DFT results

According to SevenNet-l3i5 (machine-learned potential), LaAcAg2Se4 (P2/m) has a formation energy of -1.23 eV per atom.
According to r2SCAN+U, Ra4Cu2Sc2O9 (Fmmm) has a field gradient Vzz (Ra) of 29.5 ×10²¹ V/m², a field gradient's asymmetry (Ra) of 0.82, a field gradient Vzz (Cu) of 7.19 ×10²¹ V/m², a field gradient's asymmetry (Cu) of 0.59, a quadrupole coupling size (Cu) of 38.2 MHz and a highest NQR line (Cu) of 20.2 MHz.
At the r2SCAN+U level, NiCu2O4 (C2/c) shows an isochoric specific heat at 298 K of 0.523 J/(g K).
At the DFT-HSE06 level, 2H-molybdenum diselenide (at the r2SCAN+rVV10 geometry) shows a calculated band gap of 1.39 eV. Experimentally, it has a band gap of 1.08 eV (2H, 300 K, photocurrent spectroscopy).
At the DFT-r2SCAN level, cesium oxalate (P2_1/c) shows an energy above hull of 19 meV/atom, a cohesive energy of 5.17 eV/atom and a density of 3.79 g/cm³.
According to r2SCAN, with independent particles, IrSr6Na2 (Fm-3m) has a film's extinction coefficient k at 365 nm of 1.56 and a film's refractive index n at 365 nm of 0.99.
According to r2SCAN+rVV10, TmSbTe (P4/nmm) (remark: 4f levels left out) has a calculated band gap of 0.00 eV.
According to r2SCAN with HSE06 band edges, interstitial H in In3GaO6 (R-3) has a transition level above valence band (+1/0) of 2.97 eV and a transition level below conduction band (+1/0) of 0.02 eV.
According to r2SCAN+rVV10, CsLiHfSe3 (P21/m) has an electron effective mass of 0.76 electron masses.
According to r2SCAN+rVV10, HgAg2GeSe2S2 (C2) has an energy above hull of 21 meV/atom, a cohesive energy of 3.09 eV/atom, a density of 6.15 g/cm³ and a formation energy with spin-orbit coupling of -0.250 eV/atom.
At the DFT-r2SCAN level, CoVGe (Pnma) shows a log moment slope with log volume of 2.54 and a hydrostatic bulk modulus of 161 GPa.
According to r2SCAN+rVV10, YAgSnCl6 (P-31c) has a field gradient Vzz (Ag) of 0.155 ×10²¹ V/m², a field gradient's asymmetry (Ag) of 0.00, a field gradient Vzz (Y) of -0.186 ×10²¹ V/m², a field gradient's asymmetry (Y) of 0.00, a field gradient Vzz (Sn) of 0.45 ×10²¹ V/m² and a field gradient's asymmetry (Sn) of 0.00.
At the DFT-r2SCAN level, IrLaCa3 (Cmcm) shows a volume of 35.6 Å³ per atom.
At the DFT-r2SCAN level, chromium (Pm-3n) shows a volume of 11.5 Å³ per atom. Experiment gives Cr (Im-3m) a volume of 11.99 Å³/atom (diffraction).
According to HSE06+BSE, AlInPbF6 (P312) has a binding energy of the lowest direct exciton of 1.088 eV, an energy of the lowest bright exciton of 3.228 eV and a refractive index at 589 nm with excitons of 1.991.
At the PET-MAD-S 1.6 (machine-learned potential) level, Pb2AgCa (P4/nmm) shows a lowest optical phonon at the zone centre (negative if imaginary) of 19.84 cm⁻¹.
At the DFT-r2SCAN level, barium nitride (C2/m) shows a volume of 32.0 Å³ per atom.
At the DFT-r2SCAN level, ScCuSrS3 (C2/m) shows an electron mass (along b) of 0.41 m_e, an electron mass (at 2° from c) of 0.44 m_e and an electron mass (at 2° from the normal to the bc plane) of 1.2 m_e.
According to r2SCAN+rVV10, Rh3Au2Bi8 (Cmmm) has an interband ε2 (0.5 eV) of 107, an interband ε2 (0.75 eV) of 46, an interband ε2 (1 eV) of 33, an interband ε2 (1.25 eV) of 28, an interband ε2 (1.5 eV) of 30 and an interband ε2 (2 eV) of 23.
According to r2SCAN+rVV10, Sr2SnS4 (Ama2) has a mean Bader basin volume (Sr) of 19.4 Å³, a mean Bader basin volume (Sn) of 17.3 Å³ and a mean Bader basin volume (S) of 32.6 Å³.
According to r2SCAN with HSE06 band edges, a vacant Sb site in GaNi2Ti2Sb (I-42d) (defect formation energy minimized over growth conditions) (remark: further charges may be stable) has a formation energy with Fermi level at valence band top (charge +1) of 3.22 eV, a formation energy with Fermi level at valence band top (charge 0) of 3.71 eV and a formation energy with Fermi level at valence band top (charge -3) of 6.01 eV.
According to DFT-PBEsol, InTl4I5 (Immm) has a formation energy of -0.70 eV per atom.
According to DFT-r2SCAN, La3Co4Si4 (Immm) has a shear modulus of 43 GPa and a Young's modulus of 112 GPa.
According to DFT-r2SCAN, Ga2Ir2Ca (I4/mmm) has a mean Bader basin volume (Ca) of 13.2 Å³, a mean Bader basin volume (Ir) of 25.4 Å³ and a mean Bader basin volume (Ga) of 14.0 Å³.
At the r2SCAN+U+rVV10 level, CrPbTlCl6 (P312) shows a mean Bader charge (Tl) of 0.80 e, a mean Bader charge (Pb) of 1.34 e, a mean Bader charge (Cr) of 1.67 e and a mean Bader charge (Cl) of -0.64 e.
At the DFT-r2SCAN level, PtFeMn2 (I-4m2) shows an interband ε2 (3 eV) of 21 and an interband ε2 (5 eV) of 7.7.
At the DFT-r2SCAN level, Ba3Ca2P3O12F (P6_3/m) shows a hole mass (in the ab plane) of 45 m_e and a hole mass (along c) of 3.0 m_e.
At the r2SCAN+rVV10 level, V2NpK3Se6 (C2/m) shows a states at the Fermi level per eV per atom of its element (Np 6d) of 0.079, a states at the Fermi level per eV per atom of its element (Np 5f) of 0.57, a states at the Fermi level per eV per atom of its element (V 3d) of 2.93 and a states at the Fermi level per eV per atom of its element (Se 4p) of 0.11.
At the DFT (LDA) level, Ta3Ti5Ba3NaO21 (Cmc2_1) shows a density of 6.33 g/cm³ and an energy above competing phases of 30 meV/atom.
According to r2SCAN+rVV10, a film of Ag2SiS3(001) [P2_1/c] on HoN(100) [Fm-3m] has a work of separation of 0.844 J/m², a shortest distance across of 2.22 Å and an interface dipole of 0.681 eV.
At the r2SCAN-L level, an Au dopant on a Pt site in CuPtCoTi (Pmmm) (1 out of 8) shows a density of states within about 0.4 eV of the Fermi level of 0.600 states/eV per atom.
At the DFT-r2SCAN level, Al2Eu2SrGe4 (C2/m) shows a magnetic moment of 1.56 μB per atom.